At the r2SCAN meta-GGA level, Mg8Pt2Ag (space group C2/m) shows an energy above the convex hull of 89 meV/atom, a cohesive energy of 2.94 eV/atom, a D(E_F) of 0.33 per eV per atom, a bare electronic specific heat coefficient γ of 8.6 mJ/(mol K²), a mass per unit volume of 5.15 g/cm3 and a formation enthalpy with spin-orbit coupling of -0.391 eV/atom.
According to PBEsol+DMFT, NbPtAl2 (space group P4/mmm) (-1.5% uniaxial deformation along [001]) has a linear specific heat coefficient γ of 5.672 mJ/(mol K²).
According to PBEsol+DMFT, ScZrTi2Bi2 (space group I4mm) has a linear specific heat coefficient γ of 16.938 mJ/(mol K²).
At the r2SCAN meta-GGA level, ordered Mn2In0.5Ga0.5C (space group P-6m2) shows an energy above the convex hull of 28 meV/atom, a cohesive energy of 4.28 eV/atom, a D(E_F) of 0.36 per eV per atom, a bare electronic specific heat coefficient γ of 3.36 mJ/(mol K²) and a mass per unit volume of 7.34 g/cm3.
At the r2SCAN+U level, CrGeSbO6 (space group P42nm) shows a constant-volume heat capacity at 50 K of 9.9 J/(mol K), a constant-volume heat capacity at 100 K of 45.9 J/(mol K), a constant-volume heat capacity at 200 K of 114.3 J/(mol K), a constant-volume heat capacity at 298 K of 155.7 J/(mol K), a constant-volume heat capacity at 600 K of 202.5 J/(mol K) and a constant-volume heat capacity at 1000 K of 216.0 J/(mol K).
According to DFT (PBEsol), ZrPd2Si2 (space group I4/mmm) has a softest optical mode frequency at q = 0 (negative if unstable) of 75.32 cm^-1, an average linear CTE at 300 K of 9.337 10⁻⁶/K, a Gruneisen gamma at 300 K of 2.014, a heat capacity C_p at 300 K of 115.85 J/(mol K) and an entropy S at T = 298.15 K of 150.30 J/(mol K).
According to PBEsol+DMFT, 3R-niobium disulfide (NbS2) (space group R3m) has a linear specific heat coefficient γ of 7.401 mJ/(mol K²). Experimentally, NbS2 (P63/mmc) has a Sommerfeld coefficient of 18.39 mJ/(mol K²) (below 10 K, from the heat capacity, on a polycrystal).
At the r2SCAN meta-GGA level, LaHgSi (space group Cmcm) shows an energy above the convex hull of 18 meV/atom, a cohesive energy of 3.67 eV/atom, a D(E_F) of 0.42 per eV per atom, a bare electronic specific heat coefficient γ of 2.97 mJ/(mol K²), a mass per unit volume of 8.18 g/cm3 and a formation enthalpy with spin-orbit coupling of -0.668 eV/atom.
At the r2SCAN meta-GGA level, V2IrPt5 (space group Amm2) shows an energy above the convex hull of 59 meV/atom, a cohesive energy of 6.08 eV/atom, a D(E_F) of 0.98 per eV per atom, a bare electronic specific heat coefficient γ of 18.48 mJ/(mol K²), a mass per unit volume of 18.1 g/cm3 and a formation enthalpy with spin-orbit coupling of -0.460 eV/atom.
At the DFT (PBEsol) level, Mg2Si (space group P4/nmm) shows an entropy S at T = 298.15 K of 86.46 J/(mol K). Experiment gives Mg2Si (Fm-3m) a standard entropy of 75.799 J/(mol K) (298.15 K, calorimetry).
According to PBEsol+DMFT, GdNi4In (space group F-43m) has a linear specific heat coefficient γ of 13.410 mJ/(mol K²).
According to r2SCAN meta-GGA, Ti2AlSn (space group I-4m2) has an energy above the convex hull of 68 meV/atom, a cohesive energy of 4.43 eV/atom, a D(E_F) of 0.61 per eV per atom, a bare electronic specific heat coefficient γ of 5.72 mJ/(mol K²), a mass per unit volume of 5.68 g/cm3 and a formation enthalpy with spin-orbit coupling of -0.374 eV/atom.
According to r2SCAN meta-GGA, Zr-Ti metallic glass (20 at.% Ti, balance Zr) (remark: a learned potential made the glass) has a S_vib at T = 300 K of 4.65 k_B per atom and a ZPVE of 25.4 meV/atom.
At the r2SCAN meta-GGA level, Y4GeSiC (space group Cmcm) shows an energy above the convex hull of 45 meV/atom, a cohesive energy of 5.40 eV/atom, a D(E_F) of 0.07 per eV per atom, a bare electronic specific heat coefficient γ of 1.19 mJ/(mol K²) and a mass per unit volume of 4.69 g/cm3.
According to PBEsol+DMFT, TiMoRuCo3 (space group R3m) has a linear specific heat coefficient γ of 28.632 mJ/(mol K²).
According to PBEsol+DMFT, Zr3NbGa2C2 (space group P3m1) has a linear specific heat coefficient γ of 7.128 mJ/(mol K²).
At the r2SCAN meta-GGA level, ScNiAl5 (space group P4/mmm) shows an energy above the convex hull of 11 meV/atom, a cohesive energy of 4.31 eV/atom, a D(E_F) of 0.29 per eV per atom, a bare electronic specific heat coefficient γ of 4.76 mJ/(mol K²) and a mass per unit volume of 3.52 g/cm3.
According to r2SCAN+rVV10, harmonic, Ag2CdGeS4 (space group Pmn21) has an edge wavenumber ratio ν_high/ν_low for the first gap in the r2SCAN lattice vibration spectrum (1 in the absence of a gap) of 1.19, a vibrational zero-point energy at the r²SCAN level of 34.1 meV/atom and a S_vib(298 K, r2SCAN) of 294.4 J/(mol K).
At the r2SCAN meta-GGA level, Ba3Cr2S6 (space group R-3c) shows a constant-volume heat capacity at 50 K of 74 J/(mol K), a constant-volume heat capacity at 100 K of 162 J/(mol K), a constant-volume heat capacity at 200 K of 234 J/(mol K), a constant-volume heat capacity at 298 K of 254 J/(mol K), a constant-volume heat capacity at 600 K of 270 J/(mol K) and a constant-volume heat capacity at 1000 K of 273 J/(mol K).
At the r2SCAN meta-GGA level, Ca4HgSn2 (space group R-3m) shows an energy above the convex hull of 8 meV/atom, a cohesive energy of 2.93 eV/atom, a D(E_F) of 0.02 per eV per atom, a bare electronic specific heat coefficient γ of 0.35 mJ/(mol K²), a mass per unit volume of 4.53 g/cm3 and a formation enthalpy with spin-orbit coupling of -0.747 eV/atom.
At the r2SCAN meta-GGA level, amorphous Ni57Ta43 (remark: a learned potential made the glass) shows a S_vib at T = 300 K of 4.19 k_B per atom and a ZPVE of 30.3 meV/atom.
According to PBEsol+DMFT, the LaScPd2Ga2(10-10) surface (space group P-3m1) (3.8 Å thick film) has a linear specific heat coefficient γ of 16.452 mJ/(mol K²).
At the r2SCAN meta-GGA level, Fe2NiCu (space group P4mm) shows an energy above the convex hull of 86 meV/atom, a cohesive energy of 4.44 eV/atom, a D(E_F) of 0.67 per eV per atom, a bare electronic specific heat coefficient γ of 6.28 mJ/(mol K²) and a mass per unit volume of 8.48 g/cm3.
At the r2SCAN meta-GGA level, Ce3Pt3In2Sn (space group Amm2) shows an energy above the convex hull of 0.0 meV/atom, a cohesive energy of 5.20 eV/atom, a D(E_F) of 1.26 per eV per atom, a bare electronic specific heat coefficient γ of 26.73 mJ/(mol K²), a mass per unit volume of 10.81 g/cm3 and a formation enthalpy with spin-orbit coupling of -1.074 eV/atom.
According to r2SCAN meta-GGA, Sr5Pt2Ga5 (space group C2/m) has an energy above the convex hull of 120 meV/atom, a cohesive energy of 3.47 eV/atom, a D(E_F) of 0.88 per eV per atom, a bare electronic specific heat coefficient γ of 24.8 mJ/(mol K²), a mass per unit volume of 5.87 g/cm3 and a formation enthalpy with spin-orbit coupling of -0.589 eV/atom.
According to r2SCAN meta-GGA, Mg3Rh2Cu (space group P4/mmm) has an energy above the convex hull of 29 meV/atom, a cohesive energy of 3.69 eV/atom, a D(E_F) of 0.32 per eV per atom, a bare electronic specific heat coefficient γ of 4.56 mJ/(mol K²) and a mass per unit volume of 6.37 g/cm3.
According to r2SCAN meta-GGA, MgRh2Ga3 (space group Cmmm) has an energy above the convex hull of 74 meV/atom, a cohesive energy of 4.08 eV/atom, a D(E_F) of 0.29 per eV per atom, a bare electronic specific heat coefficient γ of 4.14 mJ/(mol K²) and a mass per unit volume of 6.96 g/cm3.
At the PBEsol+DMFT level, Ru4AlGe5 (space group Amm2) shows a linear specific heat coefficient γ of 35.34 mJ/(mol K²).
At the r2SCAN meta-GGA level, AuSiP (space group R3m) shows an entropy of lattice vibrations at 50 K of 18.6 J/(mol K), an entropy of lattice vibrations at 100 K of 38.1 J/(mol K), an entropy of lattice vibrations at 200 K of 68.7 J/(mol K), an entropy of lattice vibrations at 298 K of 92.4 J/(mol K), an entropy of lattice vibrations at 600 K of 139.8 J/(mol K) and an entropy of lattice vibrations at 1000 K of 177.0 J/(mol K).
According to PBEsol+DMFT, HfZr2TiN2 (space group Amm2) has a linear specific heat coefficient γ of 7.992 mJ/(mol K²).
According to r2SCAN meta-GGA, SrAu2Al2 (space group P4/nmm) has a constant-volume heat capacity at 50 K of 51.0 J/(mol K), a constant-volume heat capacity at 100 K of 85.5 J/(mol K), a constant-volume heat capacity at 200 K of 111.0 J/(mol K), a constant-volume heat capacity at 298 K of 118.0 J/(mol K), a constant-volume heat capacity at 600 K of 123.0 J/(mol K) and a constant-volume heat capacity at 1000 K of 124.0 J/(mol K).
At the r2SCAN, harmonic, at constant volume level, orthorhombic bismuth metasilicate (Bi2SiO5) (space group Cmc21) shows a lattice specific heat at 298 K in the harmonic approximation (r2SCAN) of 150.4 J/(mol K).